Simulation summary

Formula; Space group; System; Method; Result; experiment
orthorhombic NbMo; Cmme, no. 67; -; vdW-DF; min. optical phonon freq. at Γ (imag. as negative) 98.45 1/cm; -
monoclinic Sc4Zr3S12; P2/m, no. 10; -; r2SCAN; net magnetic moment μ 0.00 μB/atom; -
hexagonal ruthenium monoaluminide (RuAl); P-6m2, no. 187; -; r2SCAN; bulk resistivity at room temperature 3.9 micro-ohm cm; RuAl (Pm-3m): resistivity 14.3 μΩ cm (polycrystal, 300 K, van der Pauw)
trigonal Mg5Ga3; P-31m, no. 162; -; r2SCAN; E_form 0.07 eV atom⁻¹; -
Li5BaCu4; P6mm; -; r2SCAN; "theoretical density 3.45 g/cc; cohesive energy 2.55 eV atom⁻¹"; -
delta′-niobium(III) nitride; -; +2.4% (0001) biaxial strain; PBEsol; cell volume per atom 10.8 Å³/atom; unstrained NbN (P63/mmc): volume 10.55 Å³/atom (diffraction)
tetragonal CsBa2Br4Cl; I4/mcm, no. 140; -; r2SCAN+rVV10; "theoretical density 4.47 g/cc; E_compound − E_competing phases 44 meV/atom; cohesive energy 4.05 eV atom⁻¹"; -
hexagonal Li2CuN; P6/mmm, no. 191; -; r2SCAN+rVV10; "theoretical density 3.57 g/cc; E_compound − E_competing phases 37 meV/atom; cohesive energy 3.38 eV atom⁻¹"; -
tetragonal Co3Zn2; P41212, no. 92; -; r2SCAN; "highest magnetic moment on any atom 1.84 μ_B; μ_0M_s 0.97 T; Fermi-level spin polarization magnitude 27 %; energy gain of the FM state over the most stable alternative spin configuration 123 meV per magnetic atom"; -
tetragonal TiTaAl2; P4/mmm, no. 123; -; PBEsol; "min. optical phonon freq. at Γ (imag. as negative) 132.6 1/cm; ρph(300 K) in the ab plane 15.80 micro-ohm cm; phonon-limited resistivity along the c axis at 300 K 16.88 micro-ohm cm; electron-phonon mass enhancement parameter λ 0.385; mean free path of electrons at 300 K 6.923 nm"; -
trigonal CsAu3Te2; P-3m1, no. 164; -; r2SCAN+rVV10; "theoretical density 8.14 g/cc; E_compound − E_competing phases 40 meV/atom; cohesive energy 3.25 eV atom⁻¹"; -
orthorhombic Pd2As2Se3; Pmn21, no. 31; -; r2SCAN; net magnetic moment μ 0.00 μB/atom; -
tetragonal Zr2AgCd; P4/mmm, no. 123; -; optB86b-vdW; net magnetic moment μ 0.00 μB/atom; -
TiNb3CuGe; C2; -; PBEsol with the coupling to phonons; electronic specific heat coefficient γ 13.79 mJ/(mol K²); -
NaLiBa2F6; Fm-3m; -; r2SCAN; "optical dielectric constant 2.44; minimum optical vibrational frequency -79 1/cm; highest optical phonon frequency for q → 0 including the nonanalytic term 509 1/cm"; -
BeB2O4; Pc; -; PBE; "theoretical density 3.11 g/cc; cohesive energy 6.56 eV atom⁻¹"; -
tetragonal ferric fluoride (FeF3); I4/mmm, no. 139; -; r2SCAN+U; cell volume per atom 13.6 Å³/atom; FeF3 (R-3c): volume 12.98 Å³/atom (diffraction)
hexagonal Tc2BH; P63/mmc, no. 194; -; r2SCAN; "logarithmic average phonon frequency ω_log 35.8 meV; r2SCAN product λ⟨ω²⟩ of EPC constant and mean square phonon frequency 638 meV²"; -
monoclinic ZrGe2O6; C2, no. 5; -; r2SCAN; net magnetic moment μ 0.00 μB/atom; -
tetragonal GaAl2P2As; I-4m2, no. 119; -; PBEsol; compression modulus 81 GPa; -
hexagonal Al2TeSe; P-6m2, no. 187; strained +4.5% in shear between [11-20] and [0001]; r2SCAN+D4; "hole effective mass (harmonic mean over directions) 0.450 m_e; E_strained − E_unstrained 1.112 meV/atom; σ_shear 0.250 GPa"; -
monoclinic AlHS2; Cc, no. 9; -; r2SCAN; calculated direct band gap 3.94 eV; -
trigonal WMnP2; P-3m1, no. 164; -; r2SCAN; "highest magnetic moment on any atom 2.52 μ_B; μ_0M_s 0.00 T; Fermi-level spin polarization magnitude 0.0 %; energy gain of the FM state over the most stable alternative spin configuration -30 meV per magnetic atom"; -
rock-salt CaSe; Fm-3m; -1.2% biaxial strain in the (001) plane; PBE+D3; calculated minimum direct energy gap 2.923 eV; unstrained CaSe (NaCl structure, Fm-3m): smallest direct gap 4.9 eV (2 K, at X)